{"compound": "MgHfRh4Zn2", "space_group": "P4/mmm", "method": "rSCAN", "mean density of states in a window of roughly ±0.4 eV centred on E_F [states/eV per atom]": 0.373}
{"compound": "CaScBO4", "space_group": "Pnma", "method": "an estimate of Ce³⁺'s light (PBEsol ΔSCF and a learned potential's force constants, scaled to measurement)", "estimated photon energy of 5d → 4f emission from trivalent cerium [eV]": 3.11}
{"compound": "Hf4PbC2As", "space_group": "P-6m2", "method": "r²SCAN", "E_f [eV atom⁻¹]": -0.97}
{"compound": "SrLaIn", "space_group": "Pnma", "method": "r²SCAN", "magnitude of C_Q(La) [MHz]": 16.2, "highest pure quadrupole resonance frequency of lanthanum [MHz]": 3.44, "V_zz(In) [×10²¹ V/m²]": 2.83, "indium electric field gradient (EFG) asymmetry parameter": 0.16, "magnitude of C_Q(In) [MHz]": 52.7, "highest pure quadrupole resonance frequency of indium [MHz]": 8.77}
{"compound": "Ba4BiAsO", "space_group": "Cmcm", "method": "r²SCAN+rVV10", "effective mass of electrons [mₑ]": 0.27}
{"compound": "Ta2MoRh", "space_group": "P4/mmm", "method": "r²SCAN", "V_zz(Ta) [×10²¹ V/m²]": 3.70, "tantalum electric field gradient (EFG) asymmetry parameter": 0.00, "magnitude of C_Q(Ta) [MHz]": 284, "highest pure quadrupole resonance frequency of tantalum [MHz]": 60.8, "V_zz(Mo) [×10²¹ V/m²]": 5.84, "molybdenum electric field gradient (EFG) asymmetry parameter": 0.00}
{"compound": "BaMn(SeO4)2", "space_group": "R-3", "system": "at 300 K", "method": "r²SCAN+U", "third-order force as a percentage of the second-order force for classical thermal displacements": 15, "percent 4-phonon contribution to τ⁻¹ of heat-carrying phonons": 12, "percentage of lattice thermal conductivity from wave-like tunnelling": 17}
{"compound": "InGaZnO4", "space_group": "P2/m", "system": "complex of a fluorine interstitial defect and a hydrogen interstitial defect, compositionally ordered alloy", "method": "HSE06", "net magnetic moment of the defect with charge +1 [μB]": 1, "net magnetic moment of the defect with charge 0 [μB]": 0}
{"compound": "Nb2FeCo9", "space_group": "P4/mmm", "method": "r²SCAN", "theoretical VBM–CBM gap [eV]": 0.00}
{"compound": "Y2Ag4Zn3", "space_group": "Fmmm", "method": "r²SCAN", "CIE 1976 lightness": 78, "a*": 5, "CIELAB b* (+ yellow, − blue)": -1, "CIE 1976 a,b chroma": 5}
{"compound": "YAgS2", "space_group": "Pnma", "method": "r²SCAN", "n(Ag 4d) per atom summed over filled states": 9.8, "occupied Ag 4d band centre relative to the VBM [eV]": -3.57, "n(Y 4d) per atom summed over filled states": 1.8, "n(S 3p) per atom summed over filled states": 4.8, "occupied S 3p band centre relative to the VBM [eV]": -2.82}
{"compound": "Ba2AuIn3Al4", "space_group": "P-4m2", "system": "neutral nitrogen interstitial defect, 30-atom host supercell", "method": "r²SCAN", "largest atomic shift in the host crystal [Å]": 0.438}
{"compound": "NaCl-type CsH", "method": "r²SCAN+rVV10 shifted to the HSE06 gap", "long-wavelength index of refraction": 1.70, "electronic part of the relative permittivity (ε_el)": 2.90, "refractive index n (λ = 589 nm)": 1.76, "reciprocal dispersive power": 14, "direct-transition absorption onset at α = 1 × 10⁴ cm⁻¹ [eV]": 3.22, "theoretical blueshift of the absorption onset from the bandgap [eV]": 0.00, "expt.": "refractive index = 1.28 (at 589 nm)"}
{"compound": "Zn4Be3Si3O12S", "space_group": "P-43n", "method": "r²SCAN", "remark": "signs depend on the cell's orientation", "lattice contribution to the linear electro-optic coefficient r41 [pm/V]": 0.65}
{"compound": "Cd5S3SeTe", "space_group": "R3m", "method": "HSE06", "mean density of states in a window of roughly ±0.2 eV centred on E_F [states/eV per atom]": 0.086}
{"compound": "Pb (001) on a lithium niobate-type LiNbO3 (11−20) substrate", "method": "r²SCAN+rVV10", "interfacial spacing d [Å]": 2.65}
{"compound": "R-3m MgCN2(01-12) on P63mc GaN(10-10)", "method": "r²SCAN+rVV10 with HSE06 band edges", "valence band offset of MgCN2 with respect to GaN [eV]": -0.608, "conduction band offset of MgCN2 with respect to GaN [eV]": 1.22}
{"compound": "Y2NiAg3", "space_group": "Pmm2", "method": "r²SCAN", "unscreened Drude plasma energy [eV]": 4.62, "lowest unscreened intraband plasma energy over electric-field directions [eV]": 3.70, "energy of the lowest plasmon mode [eV]": 10.60, "plasmonic FOM (−Re ε/Im ε) at 633 nm": 0.64, "solar absorptance of an opaque sample [%]": 34, "T_vis of a 10 nm film [%]": 33}
{"compound": "jacobsite (MnFe2O4)", "method": "HSEsol", "E_f [eV atom⁻¹]": -1.89, "expt.": "formation enthalpy = -293.5 kcal/mol (spinel, 298 K, galvanic cell EMF)"}
{"compound": "La6AgTe5", "space_group": "C2/m", "method": "r²SCAN+rVV10", "(ρλ)_max (worst transport axis) [×10⁻¹⁶ Ω m²]": 43.8}
{"compound": "ZrTiCoIr", "space_group": "F-43m", "method": "r²SCAN", "Zr 4d projected DOS at the Fermi level (states/eV per Zr atom)": 0.52, "Ti 3d projected DOS at the Fermi level (states/eV per Ti atom)": 1.04, "Co 3d projected DOS at the Fermi level (states/eV per Co atom)": 0.19, "Ir 5d projected DOS at the Fermi level (states/eV per Ir atom)": 0.27}
{"compound": "Li5AlS4", "space_group": "P2_1/m", "system": "electrons", "method": "r²SCAN+SOC", "max. power factor/τ (Seebeck magnitude ≥ 100 μV/K, T = 300 K) [×10¹⁰ W/(m K² s)]": 6.1}
{"compound": "Cs2TaF7", "space_group": "P1", "method": "r²SCAN", "mass per unit volume [g cm⁻³]": 4.96, "energy above the lowest-energy combination of other phases [meV/atom]": 36, "cohesion energy [eV atom⁻¹]": 4.99}
{"compound": "junction between In0.4375Ga0.5625As0.4375Sb0.5625 and In0.125Al0.75Ga0.125As0.1875Sb0.8125, pseudomorphic on InAs(001)", "method": "HSE06+SOC", "conduction band offset of In0.125Al0.75Ga0.125As0.1875Sb0.8125 with respect to In0.4375Ga0.5625As0.4375Sb0.5625 [eV]": 0.932, "valence band offset of In0.4375Ga0.5625As0.4375Sb0.5625 with respect to In0.125Al0.75Ga0.125As0.1875Sb0.8125 [eV]": 0.189, "theoretical band gap E_g of In0.4375Ga0.5625As0.4375Sb0.5625 [eV]": 0.307, "theoretical band gap E_g of In0.125Al0.75Ga0.125As0.1875Sb0.8125 [eV]": 1.43}